Crystal & Symmetry & System & Theory & Result & experiment \\
\hline
1T-titanium(IV) sulfide & P$\bar{3}$m1, No. 164 & - & HSE06 hybrid DFT & calculated band gap 0.62 eV & band gap 0.3 eV (give or take 0.1, an indirect gap, at an unstated temperature, by angle-resolved photoemission, on a nearly stoichiometric sample) \\
As2Se3 & R-3m & - & vdW-DF3-opt2 & density 5.58 g/cm3; energy relative to competing phases -31 meV/atom & As2Se3 (amorphous): density 4.58 g/cm³ (298 K) \\
KYO2 & R-3m & - & DFT (PBEsol) & G$_{VRH}$ 54.05 GPa; Hill Young's modulus E$_H$ 134.6 GPa; elastic stiffness constant C$_{11}$ 203.1 GPa; elastic stiffness constant C$_{12}$ 56.23 GPa; elastic stiffness constant C$_{13}$ 35.90 GPa & - \\
tetragonal beryllium arsenide & P4$_2$/nmc, No. 137 & - & r2SCAN meta-GGA & calculated minimum direct band gap 0.99 eV & - \\
rhombohedral ordered Ge$_{0.5}$Si$_{0.5}$C & R3m, No. 160 & biaxial ε$_∥$ = +3%, (0001) plane & PET-OMAD-S+D3(BJ) (machine-learned potential) & mean κ$_{lat}$ (T = 300 K) 138.7 W/mK; in-plane (⊥ c) lattice thermal conductivity at 300 K 157.8 W/mK; phonon thermal conductivity along the c-axis at 300 K 100.6 W/mK; average lattice thermal conductivity of the isotopically pure crystal at 300 K 179.9 W/mK & - \\
hexagonal LiCu$_2$ & P6/mmm, No. 191 & - & LDA (VWN) & calculated band gap 0.00 eV & - \\
triclinic TlBiF$_8$ & P1, No. 1 & - & r2SCAN+rVV10 & E$_f$ -1.98 eV per atom & - \\
trigonal HfCu$_2$P$_2$ & P$\bar{3}$m1, No. 164 & - & phonons alone in r2SCAN, at 300 K & r2SCAN electron mean free path at 300 K 20.0 nm & - \\
monoclinic Ni$_9$O$_8$F$_2$ & C2/m, No. 12 & transition: Curie & r2SCAN linear response & width of the magnon spectrum calculated by linear response 178 meV; D$_{sw}$ (linear response) 2361 meV Å² & - \\
orthorhombic SrHgSiS$_4$ & Ama2, No. 40 & - & DFT (PBE) & density 4.23 g/cm3; energy relative to competing phases -9 meV/atom; crystal binding energy relative to isolated atoms 3.65 eV per atom & - \\
YGaN2 & P3m1 & -1% biaxial strain in the (0001) plane & GLLB-SC & average electron effective mass 0.19 m₀ & - \\
hexagonal MoRu$_2$Co & P$\bar{6}$m2, No. 187 & - & DFT-LDA & calculated band gap 0.00 eV & - \\
rhombohedral LiYS$_2$ & R$\bar{3}$m, No. 166 & lattice fixed to that of LiYSe$_2$ & HSE06@PBE & calculated lowest direct band-gap energy E$_{dir}$ 4.256 eV & - \\
layered perovskite Sr$_2$MoO$_4$ & - & - & r2SCAN+rVV10 & volume per atom 14.0 Å³/atom & - \\
2H-LiTaS$_2$ & - & temperature: 300 & DFT (PBEsol) & maximum directional κ$_{lat}$ at T = 300 K from the phonon BTE with PBEsol force constants 19.35 W/mK; lattice thermal conductivity along the least conductive direction at 300 K (BTE, PBEsol) 2.76 W/mK; max/min anisotropy ratio of κ$_{lat}$ at 300 K from Boltzmann transport calculations using the PBEsol functional 7.00; average lattice thermal conductivity of the isotopically pure crystal at 300 K (BTE, PBEsol) 13.94 W/mK; mean relative phonon linewidth at 300 K (BTE, PBEsol) 1.4 %; relative contribution of phonon coherences to the lattice thermal conductivity at 300 K (BTE, PBEsol) 1 % & - \\
Cu(0.3% Mg) with Σ5(310) grain boundaries and 40 nm grain size & - & - & PBE with saddles & self-diffusion activation energy in the solute-covered boundary 1.24 eV; solute remaining in the grains 0.015 at%; E$_{seg}$ -0.804 eV; log10(lifetime in hrs) 5.50 & - \\